Al5PAs4 (I-4m2)
functional: PET-OMAD-S (machine-learned potential)
lowest optical phonon frequency at Γ (imaginary shown as negative): 69.89 1/cm
directionally averaged lattice thermal conductivity κ$_{L}$ at 300 K: 39.41 W/m-K
in-plane (⊥ c) lattice thermal conductivity at 300 K: 45.14 W/m-K
isotopically pure lattice thermal conductivity κ$_{pure}$ at 300 K, averaged over x, y and z: 39.41 W/m-K

orthorhombic lead tin telluride PbSnTe$_{2}$ (Pmmn)
functional: PBEsol
lowest optical phonon frequency at Γ (imaginary shown as negative): 27.21 1/cm
directionally averaged lattice thermal conductivity κ$_{L}$ at 300 K: 1.810 W/m-K
isotopically pure lattice thermal conductivity κ$_{pure}$ at 300 K, averaged over x, y and z: 1.819 W/m-K
experiment: Pb0.5Sn0.5Te (alloy, Fm-3m): thermal conductivity = 0.77 W/(m K) (295 K, less the electrons' part)

orthorhombic intermetallic FeNi$_{4}$ (Immm), under biaxial strain of -1.5% in the (100) plane
functional: EAM (force field)
lowest optical phonon frequency at Γ (imaginary shown as negative): 127.3 1/cm

Cr3N (P6322)
functional: r2SCAN
lowest optical phonon frequency at Γ (imaginary shown as negative): 133.5 1/cm

Y2Sb (P4/nmm)
functional: HISS
lowest optical phonon frequency at Γ (imaginary shown as negative): 82.89 1/cm

orthorhombic intermetallic YNi$_{4}$Sn (Cmmm)
functional: PBEsol
lowest optical phonon frequency at Γ (imaginary shown as negative): 84.68 1/cm

TiNbWAl9 (Fmm2)
functional: PBEsol
lowest optical phonon frequency at Γ (imaginary shown as negative): 113.9 1/cm

orthorhombic titanium tin selenide TiSnSe$_{4}$ (P222$_{1}$)
functional: PET-MAD-S 1.6 (machine-learned potential)
lowest optical phonon frequency at Γ (imaginary shown as negative): 40.23 1/cm
directionally averaged lattice thermal conductivity κ$_{L}$ at 300 K: 1.135 W/m-K
isotopically pure lattice thermal conductivity κ$_{pure}$ at 300 K, averaged over x, y and z: 1.151 W/m-K

tetragonal niobium silicide Nb$_{7}$Si (I4/mmm)
functional: MACE-MPA-0 (machine-learned potential)
lowest optical phonon frequency at Γ (imaginary shown as negative): 80.44 1/cm

GaAlP2 (R3m), +1.5% biaxial strain in the (0001) plane
functional: PET-OMAD-S (machine-learned potential)
lowest optical phonon frequency at Γ (imaginary shown as negative): 88.11 1/cm

orthorhombic Cu$_{2}$SiS$_{3}$ (Cmc2$_{1}$)
functional: r2SCAN
lowest optical phonon frequency at Γ (imaginary shown as negative): 68.89 1/cm
mean electronic dielectric constant ε$_{∞}$: 7.817
direction-averaged n(0): 2.796

NaTlS (P3m1)
functional: PBEsol
lowest optical phonon frequency at Γ (imaginary shown as negative): 105.5 1/cm
mean electronic dielectric constant ε$_{∞}$: 6.677
direction-averaged n(0): 2.584
Δn (n$_{e}$ − n$_{o}$): -0.202

monoclinic Na$_{2}$TeSOF$_{4}$ (Cm)
functional: SevenNet-l3i5+D3(BJ) (machine-learned potential)
lowest optical phonon frequency at Γ (imaginary shown as negative): 55.46 1/cm

tetragonal intermetallic RuRh$_{2}$Al$_{3}$ (P4/mmm)
functional: PET-OMat-S (machine-learned potential)
lowest optical phonon frequency at Γ (imaginary shown as negative): 114.2 1/cm

trigonal CuGaSTe (P$\bar{3}$m1)
functional: LDA
lowest optical phonon frequency at Γ (imaginary shown as negative): 12.66 1/cm

half-Heusler TiPdGe, under biaxial strain of -1.5% in the (110) plane
functional: r2SCAN
lowest optical phonon frequency at Γ (imaginary shown as negative): 204.3 1/cm

Y2H2O2SeS (Pm), on the lattice of In2H2O2SeS
functional: r2SCAN
lowest optical phonon frequency at Γ (imaginary shown as negative): 39.82 1/cm
mean electronic dielectric constant ε$_{∞}$: 4.367
direction-averaged n(0): 2.090

AgHg2InSe4 (I-42m)
functional: PBEsol
lowest optical phonon frequency at Γ (imaginary shown as negative): 23.61 1/cm

trigonal Ga$_{3}$NAs$_{2}$ (P3m1)
functional: LDA
lowest optical phonon frequency at Γ (imaginary shown as negative): 52.81 1/cm

tetragonal intermetallic CrMn$_{2}$Al$_{5}$ (I4/mmm)
functional: SevenNet-l3i5 (machine-learned potential)
lowest optical phonon frequency at Γ (imaginary shown as negative): 121.5 1/cm

monoclinic Sc$_{3}$Se$_{2}$S$_{2}$ (C2/m), under biaxial strain of +3% in the (001) plane
functional: r2SCAN
lowest optical phonon frequency at Γ (imaginary shown as negative): 100.6 1/cm

orthorhombic Tl$_{3}$IBr$_{2}$ (Immm)
functional: PBEsol
lowest optical phonon frequency at Γ (imaginary shown as negative): 22.19 1/cm
mean electronic dielectric constant ε$_{∞}$: 5.792
direction-averaged n(0): 2.407

monoclinic Mg$_{2}$Si$_{2}$GeO$_{8}$ (C2)
functional: rigid-ion Morse (force field)
lowest optical phonon frequency at Γ (imaginary shown as negative): 146.5 1/cm

orthorhombic ordered Sr$_{0.5}$Ca$_{0.5}$Co$_{2}$Ge$_{2}$ (Cmmm)
functional: PBEsol
lowest optical phonon frequency at Γ (imaginary shown as negative): 100.5 1/cm